Calculated properties

double perovskite strontium aluminum tantalate was studied in HSE06, where its calculated band gap equals 5.28 eV. C₂₂H₃₀MgN₄O₁₂ (space group #2) was studied in HSE06, where its calculated least direct gap equals 4.59 eV and its calculated band gap with spin-orbit coupling equals 4.57 eV. Within r2SCAN+D3(BJ), MgSbS₂I (space group #12) (on the lattice of MgSbSe2I) is found to have a calculated band gap of 1.34 eV. Within r²SCAN, PdSn (space group #194) is found to have a calculated band gap with spin-orbit coupling of 0.00 eV. Measurements on PdSn (B31, Pnma) find a band gap of 0 eV (a metal, no gap). Within PBEsol+DMFT, NiSiP₂ (space group #46) is found to have a largest lasting moment of a d shell in the paramagnet of 0.112 μB, a largest instantaneous moment of a d shell of 1.032 μB and a mass enhancement of the quasiparticles of 1.215. Within HSE06, the complex formed by a sulfur-for-nitrogen substitution and a lithium-for-aluminum substitution in AlN (aluminum nitride) is found to have a transition level above valence band (+2/+1) of 0.41 eV, a transition level below conduction band (+2/+1) of 5.19 eV, a transition level above valence band (+1/0) of 0.83 eV, a transition level below conduction band (+1/0) of 4.77 eV, a transition level above valence band (0/-1) of 1.32 eV and a transition level below conduction band (0/-1) of 4.28 eV. Within BLYP, hexagonal close-packed zinc (remark: it relaxed far from the starting structure) is found to have an elastic constant C66 of 47.8 GPa. When it is measured, the C66 is 63.6 GPa (single crystal, 295 K, ultrasonic pulse). Within r²SCAN, Ag₂PdAlF₆ (space group #2) is found to have an elastic constant (C44) of 18.3 GPa, an elastic constant (C55) of 31.1 GPa, an elastic constant (C66) of 35.7 GPa, an elastic constant (C14) of -6.5 GPa, an elastic constant (C15) of -17.3 GPa and an elastic constant (C16) of 1.7 GPa. Within r²SCAN, Zn2In3Ga4 (space group P-1) is found to have a shear modulus of 11.0 GPa, a Young's modulus of 30.3 GPa, a Poisson ratio of 0.38, a density of 6.49 g/cm³, a hydrostatic bulk modulus of 38.7 GPa and a universal anisotropy index of 5.5. Mg₂CdSeS₂ (space group #36) was studied in r2SCAN+rVV10, where its hole mass (along c) equals 2.1 m_e, its hole mass (along b) equals 2.3 m_e and its hole mass (along a) equals 2.4 m_e. Within r2SCAN+SOC, holes in RbAl(SO₄)₂ (rubidium aluminum sulfate) (space group #164) is found to have a Seebeck coefficient at 600 K (doping 1e+18 per cm³) of 843 μV/K, a Seebeck coefficient at 600 K (doping 1e+19 per cm³) of 645 μV/K, a Seebeck coefficient at 600 K (doping 1e+20 per cm³) of 446 μV/K and a Seebeck coefficient at 600 K (doping 1e+21 per cm³) of 247 μV/K. Fr₂CuH₃ (space group #15) was studied in r²SCAN, where its mean electron effective mass equals 0.60 electron masses. YSc₂N₃ (space group #164) was studied in r²SCAN, where its static dielectric constant equals 59.2. Within MS-PBEl, Sc₅Co₄Sb (space group #123) (spins ferromagnetic) is found to have a net magnetic moment of 0.13 μB per atom. Within r2SCAN+rVV10, Pb₆LaO₇Cl (space group #12) is found to have a gap slope with pressure of -42.0 meV/GPa, a calculated gap slope with log volume of 1.14 eV, a calculated least direct gap slope with log volume of 0.75 eV and a hydrostatic bulk modulus of 27.2 GPa. Within r²SCAN, NaBeAs (space group #129) is found to have a lattice constant a of 3.889 Å, a lattice constant c of 6.825 Å, a density of 3.439 g/cm³ and a mean distance to the nearest neighbour of 2.553 Å. Experiment gives NaBeAs (Ni2In type, P63/mmc) a density of 3.16 g/cm³ (directly measured density).